DFT results

Ag7ClF2S2 [No. 44] | r2SCAN meta-GGA | calculated band gap: 0.63 eV
Mg3NiY [No. 11] | r2SCAN meta-GGA | mean Bader charge (Y): 1.38 e | mean Bader charge (Mg): 0.72 e | mean Bader charge (Ni): -3.55 e
Co2Fe3Ir3 [No. 47] | r2SCAN meta-GGA | sizes of spin moments (with spin-orbit coupling, Co): 2.09 μB | sizes of spin moments (with spin-orbit coupling, Ir): 0.80 μB | net spin moment (with spin-orbit coupling): 15.71 μB per formula unit
Ge2LaSr [No. 26] | r2SCAN meta-GGA | log moment slope with log volume: 2.46 | hydrostatic bulk modulus: 52.3 GPa
BaLa2O4 [No. 64] | HSE06 hybrid DFT | volume: 21.3 Å³/atom
Sc7Ru2Te2 [Imm2] | r2SCAN meta-GGA | field gradient Vzz (Ru): -10.3 ×10²¹ V/m² | field gradient's asymmetry (Ru): 0.89 | quadrupole coupling size (Ru): 115 MHz | highest NQR line (Ru): 30.9 MHz
Ti2AlC MAX phase [P63/mmc], at 300 K | r2SCAN meta-GGA | cubic forces at classical thermal displacements percent of harmonic: 12 | four phonon percent of heat carrying phonons scattering: 15 | tunnelling percent of conductivity: 0.00
amorphous Sb14Ge12Se59.2S14.8 | r²SCAN+D3 (remark: a learned potential made the glass) | formation energy: -0.115 eV/atom
In4Se7Sr [No. 31] | r²SCAN+rVV10 | hole mass (along b): 0.68 m_e | hole mass (along c): 1.4 m_e | hole mass (along a): 6.4 m_e
AlBiO3 [No. 140] | r²SCAN shifted to the HSE06 gap | refractive index at long wavelengths: 2.48 | electronic permittivity: 6.17 | refractive index at 589 nm: 2.62 | birefringence at long wavelengths: 0.016 | birefringence at 589 nm: 0.018 | onset of direct absorption at 1 per μm: 2.71 eV
manganese selenite (MnSeO3) [No. 14] | HSE06 hybrid DFT | electronic permittivity: 3.32 | refractive index: 1.82 | birefringence: 0.058 | reflectance below the gap: 0.085 | electronic polarisability: 7.54 Å³ per formula unit
Ag2AsLiS4 [No. 121] | r2SCAN meta-GGA | energy above hull: 16 meV/atom | cohesive energy: 3.15 eV/atom | density: 3.97 g/cm³
La5AlS4 [I4/m] | r²SCAN+rVV10 | states at the Fermi level per eV per atom of its element (La 5d): 0.50 | states at the Fermi level per eV per atom of its element (La 4f): 0.11 | states at the Fermi level per eV per atom of its element (Al 3p): 0.48 | states at the Fermi level per eV per atom of its element (S 3p): 0.052
F5RbSe [No. 62] | r2SCAN meta-GGA (remark: without LO-TO splitting) | highest zone-center phonon: 659 cm-1
AgCo2Ti [No. 123] | DFT (PBEsol) | density of states within about 0.2 eV of the Fermi level: 0.690 states/eV per atom | mean Fermi velocity: 2.229 10⁵ m/s | spin polarisation near the Fermi level: -82.65 % | shear modulus (Hill average): 99.92 GPa | Young's modulus (Hill average): 255.9 GPa | elastic constant C11: 296.7 GPa
hexagonal Zn (0001)/tetragonal TaO2 (100) junction | r²SCAN+rVV10 | work of separation: 0.391 J/m² | shortest distance across: 1.96 Å | contact potential: -0.0827 eV
Dy2S4Sr [No. 62], temperature: 600 K | r2SCAN meta-GGA | median free path (heat carriers): 16 nm | median speed (heat carriers): 2.2 km/s | median lifetime (heat carriers): 5.2 ps
Ca2YNi [Cmcm] | r2SCAN meta-GGA | volume: 31.0 Å³/atom
C15H12CdN4O4 [No. 2] | r²SCAN+rVV10 | electrons per atom (filled shells, N 2p): 3.4 | band centre from the valence band top (filled shells, N 2p): -4.75 eV | electrons per atom (filled shells, H 1s): 0.7 | band centre from the valence band top (filled shells, H 1s): -6.13 eV
O6SrTeZr [No. 149], temperature: 600 K | r2SCAN meta-GGA | lattice thermal conductivity: 2.6 W/(m K) | isotopically pure lattice thermal conductivity: 2.6 W/(m K) | lattice thermal conductivity in 100 nm grains: 2.2 W/(m K) | lattice thermal diffusivity: 1.0 mm²/s | isochoric heat capacity: 2.57 MJ/(m³ K) | heat capacity weighted anharmonic linewidth percent of frequency: 3.2
double perovskite La2MgO6Sn, holes | r²SCAN + spin-orbit coupling | Seebeck coefficient at 900 K (doping 1e+18 per cm³): 820 μV/K | Seebeck coefficient at 900 K (doping 1e+19 per cm³): 622 μV/K | Seebeck coefficient at 900 K (doping 1e+20 per cm³): 425 μV/K | Seebeck coefficient at 900 K (doping 1e+21 per cm³): 238 μV/K
Pt4Tm [No. 74] | r2SCAN meta-GGA | volume: 16.7 Å³/atom
La3Co4 [Immm] | r2SCAN meta-GGA | elastic constant (C11): 102 GPa | elastic constant (C12): 40.9 GPa | elastic constant (C13): 51.7 GPa | elastic constant (C22): 97.6 GPa | elastic constant (C23): 51.0 GPa | elastic constant (C33): 59.1 GPa
ClCsFe3K2O14P4 [No. 2] | r²SCAN+U | volume: 15.0 Å³/atom [measured: volume = 14.91 Å³/atom (293 K, diffraction)]
CaCoF7Sr [No. 62] | r²SCAN+U | largest spin moment within a sphere: 3.12 μB | best other order less best altermagnet: -0.1 meV per magnetic atom
Ti2GeSi3 [Pmmn], dilute As solute | r2SCAN meta-GGA (remark: it replaces Ge) | heat of solution at saturation: 0.69 eV | change of volume: 0.3 Å³ per solute atom
Mo [Im-3m], -0.8% biaxial strain in the (110) plane | r2SCAN meta-GGA | electron-phonon coupling constant λ: 0.417 | electrons' mean free path at 300 K: 13.48 nm [measured: unstrained Mo (bcc, Im-3m): electron–phonon coupling constant = 0.41 (by McMillan's formula, from McMillan equation with mu* = 0.13)]
Cu2NbO11Ta3 [No. 15] | r2SCAN meta-GGA | magnetic moment: 0.00 μB/atom
CsHg2Li2RbSe4 [No. 35], constrained to the CsRbLi2Hg2Te4 lattice | HSE06 hybrid DFT | calculated smallest direct gap: 2.802 eV
(NH4)2SiF6 [P63mc] | r²SCAN+rVV10 | formation energy: -1.77 eV/atom [measured: (NH4)2SiF6 (Fm-3m): formation enthalpy = -2681.7 kJ/mol (298 K)]
HoTl [Pm-3m] | r2SCAN meta-GGA | electrons per atom (filled shells, Ho 5d): 2.1 | band centre from the Fermi level (filled shells, Ho 5d): -2.22 eV | electrons per atom (filled shells, Tl 6s): 1.3 | band centre from the Fermi level (filled shells, Tl 6s): -7.13 eV | electrons per atom (filled shells, Tl 6p): 2.2 | band centre from the Fermi level (filled shells, Tl 6p): -2.23 eV
Al2Co [No. 225], (3 1 1) surface, NM calculation | r2SCAN meta-GGA | surface energy: 1.63 J/m2